| Crystal | Symmetry | Case | Method | Volume [Å³ per atom] | observed |
|---|---|---|---|---|---|
| AlRhRuNb | P4mm, tetragonal | - | PET-OMat-S (machine-learned potential) | 15 | - |
| kotulskite (palladium monotelluride) | P6₃/mmc, hexagonal | - | PBE | 23 | volume 21.17 Å³/atom (diffraction) |
| MnCr₃V₃O₁₄H₇ | P1, triclinic | - | r2SCAN+U+rVV10 | 9 | - |
| WLiK₂Sb₃O₁₂ | P312, trigonal | - | r2SCAN | 15 | - |
| VAsO₄ | I4₁md, tetragonal | - | r2SCAN+rVV10 | 10 | - |
| CdBiO₂Cl | P2₁/m, monoclinic | - | r2SCAN+rVV10 | 19 | volume 18.65 Å³/atom (293 K, diffraction) |
| Zn₂MgO₃ | P3m1, trigonal | - | rigid-ion Morse (force field) | 12 | - |
| V₂O₅ (vanadium pentoxide) | I4₁, tetragonal | - | PBE | 25 | V2O5 (Pmmn): volume 12.65 Å³/atom (diffraction) |
| ordered Sn₀.₅Ge₀.₂₅Si₀.₂₅ | P-4m2, tetragonal | (001) biaxial strain, ε = +2.4% | LDA | 27 | - |
| hollandite Cr₄RbO₈ | - | - | r2SCAN | 11 | Cr4RbO8 (C2/m): volume 11.02 Å³/atom (diffraction) |
| Ca₂SiO₄ (dicalcium silicate) | Pna2₁, orthorhombic | - | r2SCAN | 13 | Ca2SiO4 (P21/c): volume 12.33 Å³/atom (diffraction) |
| Ag2ZnGeS4 | I-42m | - | r2SCAN | 21 | - |
| Hg₂O (mercury(I) oxide) | P2₁/m, monoclinic | - | rev-vdW-DF2 | 23 | - |
| SeO₂ (selenium dioxide) | Pbca, orthorhombic | - | r2SCAN+rVV10 | 14 | SeO2 (P42/mbc): volume 14.75 Å³/atom (286 K, diffraction) |
| HgBi₄S₂I₂ | C2/m, monoclinic | - | r2SCAN+D4 | 35 | - |
| rocksalt strontium sulfide | Fm-3m, cubic | - | PBEsol | 27 | volume 27.27 Å³/atom (diffraction) |
| cubic lanthanum dihydride | - | (001) biaxial strain, ε = -1.5% | PET-MAD-S 1.6 (machine-learned potential) | 15 | unstrained LaH2 (Fm-3m): volume 15.09 Å³/atom (diffraction) |
| PbCs₂F₄ | Aea2, orthorhombic | - | r2SCAN | 25 | - |
| VHf₂NaF₁₁ | C2/m, monoclinic | - | r2SCAN+U | 14 | volume 14.25 Å³/atom (diffraction) |
| Rb2VCl6 | I4/mmm | - | r2SCAN+U+rVV10 | 26 | - |
| sphalerite (zinc sulfide) | - | - | r2SCAN | 20 | volume 19.84 Å³/atom (diffraction) |
| MnNiNaO₄ | P2₁/m, monoclinic | - | r2SCAN | 11 | - |
| Al₂CuIr | P4/mmm, tetragonal | - | PBE | 14 | - |
| ZnSiN₂ (zinc silicon nitride) | R3m, rhombohedral | (0001) biaxial strain, ε = -0.75% | PBE+D3(BJ) | 10 | - |
| Zn₃Li | P6₃/mmc, hexagonal | - | PET-OMAD-S (machine-learned potential) | 13 | - |
| AgCrK₄P₂ | Pmma, orthorhombic | - | r2SCAN+rVV10 | 28 | - |
| InP (indium phosphide) | - | - | PBE | 26 | volume 25.41 Å³/atom (diffraction) |
| delafossite AgInO2 | R-3m | +4.5% biaxial strain in the (0001) plane | PBE | 16 | unstrained AgInO2 (R-3m): volume 14.63 Å³/atom (diffraction) |
| AlK₂Cl₄F | P4/mmm, tetragonal | - | r2SCAN+rVV10 | 24 | - |
| rocksalt barium telluride | - | - | r2SCAN+rVV10 | 43 | volume 42.62 Å³/atom (diffraction) |
| In₃AuCu₂Hf₃ | I-4m2, tetragonal | - | r2SCAN | 20 | - |
| alpha-GeTe | R3m | +1% biaxial strain in the (0001) plane | rSCAN | 28 | unstrained GeTe (Fm-3m): volume 27.16 Å³/atom (diffraction) |